Computed values

Crystal, Symmetry, System, Theory, Remark, Calculated energy gap [eV], measured
Mg₅Al₂Te₈, I-4m2, -, HSE06 hybrid DFT, -, 2.26, -
CeMnSe3, P21/m, -, HSE06 hybrid DFT, -, 0.00, -
barium copper niobate (Ba₃CuNb₂O₉), C2/m, -, r2SCAN meta-GGA, -, 0.92, -
rubidium iodate (RbIO₃), R3m, -, GW (G0W0@r2SCAN), -, 5.12, optical gap 4.0 eV (at an unstated temperature)
MnV2O4, Fd-3m, -, WC, not the ground state, 0.00, -
MoTe2, P21/m, at 0.5 GPa, optPBE-vdW, -, 0.00, "MoTe2 (1T', P21/m): optical gap 0.06 eV (monolayer, mechanically exfoliated, approximate, FTIR absorption)"
Sr3Ag2Sc2O5S2, I4/mmm, -, r2SCAN meta-GGA, -, 1.88, -
Co₇Ga₃, C2/m, -, DFT-LDA, -, 0.00, -
HfFeGa₂, Cmcm, -, r2SCAN meta-GGA, -, 0.00, -
2H delafossite YCuO₂, -, -, DFT-LDA, -, 2.67, YCuO2 (phase not stated): optical gap 3.5 eV
TaNiSi, F-43m, -1% biaxial strain parallel to (001), GGA-PBEsol, -, 0.00, -
Cu₂MgSiS₄, I-42m, -, r2SCAN meta-GGA, -, 2.12, "Cu2MgSiS4 (Pmn21): optical gap 3.2 eV (at an unstated temperature, by diffuse reflectance)"
La₄Al₂O₉, P2₁/c, -, HSE06 hybrid DFT, -, 5.74, -
CaAgF₃, Pnma, -, HSE06 hybrid DFT, -, 4.22, -
Cs₂PbSe₂O₈, R-3m, -, DSH, -, 7.06, -
Ga₃AlPAs₃(11-20) surface, P3m1, 9.9 Å thin film, HISS+SOC, -, 2.18, -